First-principles data

GaSb, zinc–vacancy defect pair (Zn(Ga)–V(Ga)); HSE (remark: the host may rearrange around Zn_Ga–v_Ga(0)); charge-state transition level (−2/0) referenced to the VBM: 0.24 eV; charge-state transition level (−2/0) under the CBM: 0.52 eV
WAlInO₆ [#163]; r²SCAN; O quadrupolar coupling constant CQ (absolute value): 2.52 MHz; highest O NQR frequency: 0.703 MHz
tau-MnAl [P4/mmm]; r²SCAN; wavelength at the reflectance minimum: 400 nm; reflectance at the dip: 44 %
BiCuSr [#187]; GGA-PBEsol (remark: without LO-TO splitting); highest Γ-point phonon frequency: 175 cm-1
NbAs [#194]; r²SCAN; ε2^inter(0.5 eV): 55; ε2^inter(0.75 eV): 46; ε2^inter(1 eV): 42; ε2^inter(1.25 eV): 43; ε2^inter(1.5 eV): 37; ε2^inter(2 eV): 18
FeAl5 [I4/mcm]; r²SCAN; bulk modulus K: 96 GPa
AlNi₄Hf₂Mg [#164], +1% (10-10) biaxial strain; M06-SX; electronic density of states near the Fermi level (within about 0.2 eV): 0.367 states/eV per atom
Rb₂TeO₄ [#139]; SevenNet-0 (machine-learned potential); isotropic shear modulus μ (Hill approximation): 32.25 GPa; aggregate Young's modulus Y (VRH): 76.56 GPa; elastic tensor component C11: 138.5 GPa; elastic tensor component C12: 19.09 GPa; elastic tensor component C13: 14.86 GPa; elastic tensor component C33: 44.14 GPa
EuGe2-type CaSi₂; phonons alone in r²SCAN, at 300 K; electron λ_mfp (300 K, r2SCAN, any SOC correction applied): 19.0 nm; ρph(300 K): 23.41 μΩ·cm; vs observed: CaSi2 (6-layer polytype, R-3m): resistivity = 56 μΩ cm (single crystal, 295 K)
MgCu2O4 [Imma], neutral Cu vacancy (6-fold site), 28-atom cell, from the pure elements; GGA-PBEsol; formation energy E_f: 4.4 eV
Ga₃RuY₃ [#12]; r²SCAN; unscreened Drude ħω_p: 2.27 eV; minimum unscreened plasma energy over polarizations: 1.50 eV; position of the lowest plasmon resonance: 14.07 eV; percentage of solar radiation absorbed by an opaque slab: 47 %; visible light transmission (VLT) through a 10 nm film: 31 %; hyperbolic bandwidth: 0.00 eV
Ba₂NaIO₆ [#225]; HSE; electronic part of the relative permittivity (εel): 3.28; real part of the refractive index: 1.81; birefringence δ: 0.000; sub-bandgap reflectance: 0.083; optical polarizability: 15.0 Å³ per formula unit
ZnCuAgGeTe₄ [#82]; HSE; lowest optical phonon frequency at Γ (imaginary shown as negative): 43.52 cm-1
AlIn₃Sb₄ [#215]; r²SCAN and r²SCAN+rVV10; electronic part of the relative permittivity (εel): 13.3; ionic permittivity: 1.88; real part of the refractive index: 3.65; birefringence δ: 0.000; sub-bandgap reflectance: 0.325; optical polarizability: 51.0 Å³ per formula unit
Ti4MoBi [C2/m]; r²SCAN; 11 component of the elastic stiffness tensor in Voigt notation: 188 GPa; 12 component of the elastic stiffness tensor in Voigt notation: 103 GPa; 13 component of the elastic stiffness tensor in Voigt notation: 90.4 GPa; 22 component of the elastic stiffness tensor in Voigt notation: 210 GPa; 23 component of the elastic stiffness tensor in Voigt notation: 89.7 GPa; 33 component of the elastic stiffness tensor in Voigt notation: 204 GPa
CuMnBaAsTe [#129]; r²SCAN; E_form: -0.9 eV per atom